{"formula": "orthorhombic Fe3N", "sg": "C222_1", "xc": "DFT (r2SCAN)", "shear modulus [GPa]": 75.4, "E-modulus [GPa]": 197, "Poisson coefficient": 0.31, "crystal density [g/cm3]": 7.19, "bulk modulus under hydrostatic loading [GPa]": 170, "AU": 0.36, "experimental value": "Fe3N (P6322): density = 7.36 g/cm³, bulk modulus = 154 GPa (powder, synchrotron X-ray diffraction in a diamond anvil cell); Fe3N (ε, P6322): shear modulus = 78 GPa, Young's modulus = 203 GPa, Poisson's ratio = 0.32"}
{"formula": "orthorhombic Pd4Ca3P4", "sg": "Immm", "xc": "DFT (r2SCAN)", "shear modulus [GPa]": 42.9, "E-modulus [GPa]": 113, "Poisson coefficient": 0.32, "crystal density [g/cm3]": 5.53, "bulk modulus under hydrostatic loading [GPa]": 98.6, "AU": 0.21}
{"formula": "monoclinic TiSrGe2O7", "sg": "C2", "xc": "DFT (r2SCAN)", "shear modulus [GPa]": 60.1, "E-modulus [GPa]": 155, "Poisson coefficient": 0.29, "crystal density [g/cm3]": 4.63, "bulk modulus under hydrostatic loading [GPa]": 113, "AU": 0.88}
{"formula": "tetragonal Ga2Rh2Y", "sg": "I4/mmm", "xc": "DFT (r2SCAN)", "shear modulus [GPa]": 46.3, "E-modulus [GPa]": 124, "Poisson coefficient": 0.34, "crystal density [g/cm3]": 8.18, "bulk modulus under hydrostatic loading [GPa]": 130, "AU": 0.39}
{"formula": "orthorhombic Re4CaSi2", "sg": "Cmmm", "xc": "DFT (r2SCAN)", "shear modulus [GPa]": 91, "E-modulus [GPa]": 228}
{"formula": "tetragonal Cu6LaSi2", "sg": "P4/mmm", "xc": "DFT (r2SCAN)", "shear modulus [GPa]": 60, "E-modulus [GPa]": 156}
{"formula": "monoclinic C13H8BrNOS", "sg": "P2_1", "xc": "r²SCAN+rVV10", "shear modulus [GPa]": 4.8, "E-modulus [GPa]": 12.5, "Poisson coefficient": 0.31, "crystal density [g/cm3]": 1.84, "bulk modulus under hydrostatic loading [GPa]": 10.7, "AU": 1.9}
{"formula": "tetragonal IrCrTi2", "sg": "P4/mmm", "xc": "DFT (r2SCAN)", "shear modulus [GPa]": 105, "E-modulus [GPa]": 264, "Poisson coefficient": 0.26, "crystal density [g/cm3]": 9.80, "bulk modulus under hydrostatic loading [GPa]": 187, "AU": 0.01}
{"formula": "cubic MoKRb2F6", "sg": "Fm-3m", "xc": "r²SCAN+U", "shear modulus [GPa]": 14.7, "E-modulus [GPa]": 39.2, "Poisson coefficient": 0.33, "crystal density [g/cm3]": 3.72, "bulk modulus under hydrostatic loading [GPa]": 39.4, "AU": 5.6, "experimental value": "density = 3.92 g/cm³ (elpasolite, powder)"}
{"formula": "tetragonal V3P", "sg": "P4_2/n", "xc": "DFT (r2SCAN)", "shear modulus [GPa]": 99, "E-modulus [GPa]": 257}
{"formula": "tetragonal FeZn2CuTe4", "sg": "I-42m", "xc": "r²SCAN+rVV10", "shear modulus [GPa]": 20, "E-modulus [GPa]": 55}
{"formula": "Hf4C3N", "sg": "R-3m", "xc": "DFT (r2SCAN)", "shear modulus [GPa]": 201, "E-modulus [GPa]": 476, "Poisson coefficient": 0.19, "crystal density [g/cm3]": 12.9, "bulk modulus under hydrostatic loading [GPa]": 252, "AU": 0.00}
{"formula": "cubic GaPtNb6", "sg": "Pm-3", "xc": "DFT (r2SCAN)", "shear modulus [GPa]": 81.3, "E-modulus [GPa]": 214, "Poisson coefficient": 0.32, "crystal density [g/cm3]": 9.90, "bulk modulus under hydrostatic loading [GPa]": 195, "AU": 0.33}
{"formula": "orthorhombic WV3", "sg": "Immm", "xc": "DFT (r2SCAN)", "shear modulus [GPa]": 48.9, "E-modulus [GPa]": 137, "Poisson coefficient": 0.40, "crystal density [g/cm3]": 10, "bulk modulus under hydrostatic loading [GPa]": 222, "AU": 1.1}
{"formula": "CoFeS4", "sg": "P21/c", "xc": "DFT (r2SCAN)", "shear modulus [GPa]": 98.0, "E-modulus [GPa]": 235, "Poisson coefficient": 0.20, "crystal density [g/cm3]": 4.94, "bulk modulus under hydrostatic loading [GPa]": 130, "AU": 0.20}
{"formula": "Ba6Ca4V6O25", "sg": "P-3", "xc": "DFT (r2SCAN)", "shear modulus [GPa]": 30, "E-modulus [GPa]": 78}
{"formula": "tetragonal Ga5IrHf", "sg": "P4/mmm", "xc": "DFT (r2SCAN)", "shear modulus [GPa]": 47.2, "E-modulus [GPa]": 126, "Poisson coefficient": 0.33, "crystal density [g/cm3]": 10.1, "bulk modulus under hydrostatic loading [GPa]": 126, "AU": 0.33}
{"formula": "trigonal Mg2La4N4S", "sg": "P-3m1", "xc": "r²SCAN+rVV10", "shear modulus [GPa]": 66, "E-modulus [GPa]": 166}
{"formula": "La3Pd3Cu2", "sg": "P-62m", "xc": "DFT (r2SCAN)", "shear modulus [GPa]": 29, "E-modulus [GPa]": 78}
{"formula": "tetragonal Sr8Sb5Te", "sg": "I-4", "xc": "r²SCAN+rVV10", "shear modulus [GPa]": 20.7, "E-modulus [GPa]": 52.2, "Poisson coefficient": 0.26, "crystal density [g/cm3]": 4.86, "bulk modulus under hydrostatic loading [GPa]": 36.3, "AU": 0.40}
{"formula": "monoclinic SrCuTe2O6", "sg": "C2/c", "xc": "r²SCAN+U", "shear modulus [GPa]": 23, "E-modulus [GPa]": 59}
{"formula": "Li2Ni7Ga3", "sg": "Fmmm", "xc": "DFT (r2SCAN)", "shear modulus [GPa]": 65, "E-modulus [GPa]": 170}
{"formula": "orthorhombic TaBSe", "sg": "Cmcm", "xc": "r²SCAN+rVV10", "shear modulus [GPa]": 53, "E-modulus [GPa]": 131}
{"formula": "ullmannite-type NiSbSe", "xc": "DFT (r2SCAN)", "shear modulus [GPa]": 53.0, "E-modulus [GPa]": 134, "Poisson coefficient": 0.27, "crystal density [g/cm3]": 7.59, "bulk modulus under hydrostatic loading [GPa]": 95.3, "AU": 0.09}